Simulation summary

[r2SCAN] calcite-type indium(III) borate: enthalpy of formation = -2.29 eV per atom
[r2SCAN] B11 ZrAg (P4/nmm): atomic volume = 20.0 Å^3/atom [measured: volume 19.85 Å³/atom (diffraction)]
[r2SCAN] L21 HfNi2Ga, keeping the TaNi2Ga lattice: density of states within about 0.2 eV of the Fermi energy = 0.643 states/eV per atom, average Fermi velocity = 3.758 10⁵ m/s, highest spin magnetic moment among all atomic sites = 0.000 μB
[r2SCAN] HoAuSi (No. 186): atomic volume = 20.2 Å^3/atom
[r2SCAN+U+rVV10] YAgMnBr6 (Pnn2): atomic volume = 28.6 Å^3/atom
[PBEsol] TaCoNiAl (No. 99): C13 = 162.0 GPa, C33 = 306.5 GPa, C44 = 135.1 GPa, orientationally averaged unscreened plasma frequency = 4.829 eV, unscreened plasma energy in the basal plane = 5.325 eV, orientationally averaged ρλ figure of merit = 9.135 10⁻¹⁶ Ω m²
[PBE] potassium iododichloride (No. 194): ρ_calc = 2.29 g cm⁻³, E_compound − E_competing phases = 27 meV/atom, E_coh = 2.36 eV per atom
[r2SCAN] HoO(IO3) (No. 29): r2SCAN electronic dielectric constant = 4.34
[HSE06] PbAu2Cl4 (No. 2): theoretical minimum direct energy gap = 2.80 eV, ρ_calc = 5.70 g cm⁻³
[VASP (PBE, rigid bands)] CH3|Ge2Si1|H with 8×10¹² holes per cm²: electric-field-induced change in Eg = 54 meV
[r2SCAN+rVV10] In2Sn3I2 (No. 115): atomic volume = 38.5 Å^3/atom
[r2SCAN] NaBaTa2O6 (P4/mmm): K0 = 203 GPa